When Cu3C4N20H12 (P-1, 78 atoms per cell, 298 K, diffraction) is measured, the cell volume V is 860.1 Å³.
When K2MoSeO6 (P21/c, 40 atoms per cell, diffraction) is measured, the cell volume V is 660.2 Å³.
When LiMn2O4 (spinel, Fd-3m, Z = 8, powder, main phase of nominal Li1.06Mn2O4 sample, XRD Rietveld refinement) is measured, the cell volume V is 557.4 Å³.
Researchers measured AgBiO3 (R-3, hexagonal axes, 30 atoms per cell, diffraction) and found that its cell volume V is 444.2 Å³.
When ZnGeP2 (chalcopyrite, I-42d, Z = 4) is measured, the cell volume V is 321.1 Å³.
Researchers measured LiCaCrF6 (LiCaAlF6 type, P-31c, 18 atoms per cell) and found that its cell volume V is 218.5 Å³.
When Sc2O3 (Ia-3, Z = 16, diffraction) is measured, the cell volume V is 953.7 Å³.
Researchers measured Ba2CrUO6 (cubic ordered perovskite, Fm-3m, 40 atoms per cell) and found that its cell volume V is 571.2 Å³.
Researchers measured CoGe (cubic B20 (FeSi type), P213, Z = 4, powder, earlier published value) and found that its cell volume V is 99.32 Å³.
Researchers measured Th (Fm-3m, 4 atoms per cell, 293 K) and found that its cell volume V is 131.9 Å³.
When PdGa (FeSi type (B20), P213, 8 atoms per cell) is measured, the cell volume V is 116.2 Å³.
When NaBeAs (P63/mmc, Z = 2, diffraction) is measured, the cell volume V is 113.1 Å³.